Task: estimate the r²SCAN result for Y2CoCuGa2 (Pmc21).
Answer: maximum local magnetic moment 1.61 μ_B, μ0M 0.00 T, absolute value of the spin polarization at EF 0.00 % and E(lowest non-FM order) − E(FM) -71 meV per magnetic atom

Task: estimate the r²SCAN+U result for Li2MnWO6 (R3).
Answer: maximum local magnetic moment 2.53 μ_B, μ0M 0.00 T and E(lowest non-FM order) − E(FM) -2 meV per magnetic atom

Task: estimate the r²SCAN+U result for La2VO5 (Pnma) (remark: the magnetic order is undecided).
Answer: maximum local magnetic moment 0.74 μ_B, μ0M 0.00 T and E(lowest non-FM order) − E(FM) 0.0 meV per magnetic atom

Q: What does r²SCAN give for CrNiSi2 (R3) (remark: the magnetic order is undecided)?
A: The maximum local magnetic moment is 2.17 μ_B, the μ0M is 0.23 T, the absolute value of the spin polarization at EF is 48 % and the E(lowest non-FM order) − E(FM) is -18 meV per magnetic atom.

Task: estimate the r²SCAN+rVV10 result for Ti2CuSb3 (P-4m2) (remark: the magnetic order is undecided).
Answer: maximum local magnetic moment 0.18 μ_B, μ0M 0.05 T and absolute value of the spin polarization at EF 13 %

Task: estimate the r²SCAN result for Sr2PtN2 (I4/mmm).
Answer: maximum local magnetic moment 0.52 μ_B, μ0M 0.00 T and E(lowest non-FM order) − E(FM) -82 meV per magnetic atom

Task: estimate the r²SCAN result for CoNi (I41/amd).
Answer: maximum local magnetic moment 1.99 μ_B, μ0M 1.40 T, absolute value of the spin polarization at EF 65 % and E(lowest non-FM order) − E(FM) 143 meV per magnetic atom
In experiments on Co0.5Ni0.5 (alloy, fcc, Fm-3m), the saturation moment per atom is 1.173 μB (298 K). In experiments on CoNi (alloy, Fm-3m), the ordered moment is 1.8 μB (for Co, neutron diffuse scattering).

Q: What does r²SCAN give for Mn7Fe (P4/mmm)?
A: The maximum local magnetic moment is 3.72 μ_B, the μ0M is 0.54 T and the absolute value of the spin polarization at EF is 15 %.

Task: estimate the r²SCAN+rVV10 result for Fe3TaSe5 (P21).
Answer: maximum local magnetic moment 3.12 μ_B, μ0M 0.00 T and E(lowest non-FM order) − E(FM) -179 meV per magnetic atom

Q: What does r²SCAN give for Sc6VO12 (R-3)?
A: The maximum local magnetic moment is 0.11 μ_B, the μ0M is 0.06 T, the absolute value of the spin polarization at EF is 91 % and the E(lowest non-FM order) − E(FM) is 28 meV per magnetic atom.

Task: estimate the r²SCAN+rVV10 result for Ba3Pr4P5 (P-3m1) (remark: 4f moments left out; the magnetic order is undecided).
Answer: maximum local magnetic moment 0.11 μ_B, μ0M 0.03 T and absolute value of the spin polarization at EF 1 %

Task: estimate the r²SCAN result for Y2C electride (R-3m).
Answer: maximum local magnetic moment 0.02 μ_B, μ0M 0.05 T and absolute value of the spin polarization at EF 4 %

Q: What does r²SCAN give for ZrFeSn2 (Pbam)?
A: The maximum local magnetic moment is 2.77 μ_B, the μ0M is 0.00 T, the absolute value of the spin polarization at EF is 0.00 % and the E(lowest non-FM order) − E(FM) is -24 meV per magnetic atom.

Task: estimate the r²SCAN result for Sr7Cu16TiO24 (Cm) (remark: the magnetic order is undecided).
Answer: maximum local magnetic moment 0.51 μ_B and μ0M 0.00 T

Task: estimate the r²SCAN result for UAu4Ge2 (Cmmm) (remark: the magnetic order is undecided).
Answer: maximum local magnetic moment 2.73 μ_B, μ0M 0.00 T, absolute value of the spin polarization at EF 0.00 % and E(lowest non-FM order) − E(FM) -1 meV per magnetic atom

Q: What does r²SCAN give for Al3VO6 (Pna21) (remark: the magnetic order is undecided)?
A: The maximum local magnetic moment is 1.49 μ_B, the μ0M is 0.25 T and the E(lowest non-FM order) − E(FM) is 0.0 meV per magnetic atom.

Q: What does r²SCAN give for Fe5Ni4 (I4/mmm)?
A: The maximum local magnetic moment is 3.00 μ_B, the μ0M is 1.95 T, the absolute value of the spin polarization at EF is 33 % and the E(lowest non-FM order) − E(FM) is 103 meV per magnetic atom.

Task: estimate the r²SCAN+U result for CuV5O12 (C2).
Answer: maximum local magnetic moment 1.43 μ_B, μ0M 0.10 T and E(lowest non-FM order) − E(FM) 2 meV per magnetic atom

Task: estimate the r²SCAN+U result for InTi7Si8O28 (C2) (remark: the magnetic order is undecided).
Answer: maximum local magnetic moment 0.74 μ_B and μ0M 0.02 T

Q: What does r²SCAN+U+rVV10 give for Sn3VO5 (P21/c) (remark: the magnetic order is undecided)?
A: The maximum local magnetic moment is 1.50 μ_B, the μ0M is 0.00 T, the absolute value of the spin polarization at EF is 0.00 % and the E(lowest non-FM order) − E(FM) is -3 meV per magnetic atom.

Q: What does r²SCAN give for CsMn2TeF3 (I-4m2)?
A: The maximum local magnetic moment is 4.06 μ_B, the μ0M is 0.00 T and the E(lowest non-FM order) − E(FM) is -62 meV per magnetic atom.

Task: estimate the r²SCAN result for CaLaCrMoO6 (Pc).
Answer: maximum local magnetic moment 2.25 μ_B, μ0M 0.10 T and E(lowest non-FM order) − E(FM) -93 meV per magnetic atom

Task: estimate the HSE result for Ni2PtIrO8 (Cmm2) (remark: the magnetic order is undecided).
Answer: maximum local magnetic moment 1.08 μ_B, μ0M 0.00 T and E(lowest non-FM order) − E(FM) -16 meV per magnetic atom

Task: estimate the r²SCAN result for Zn3Co4N5 (I-4m2) (remark: the magnetic order is undecided).
Answer: maximum local magnetic moment 1.49 μ_B, μ0M 0.00 T and absolute value of the spin polarization at EF 0.00 %